The first ionisation energy of the titanium atom is 659 kJ/mol.

In the gas phase, astatine has a first ionisation energy of 899 kJ/mol as a free atom.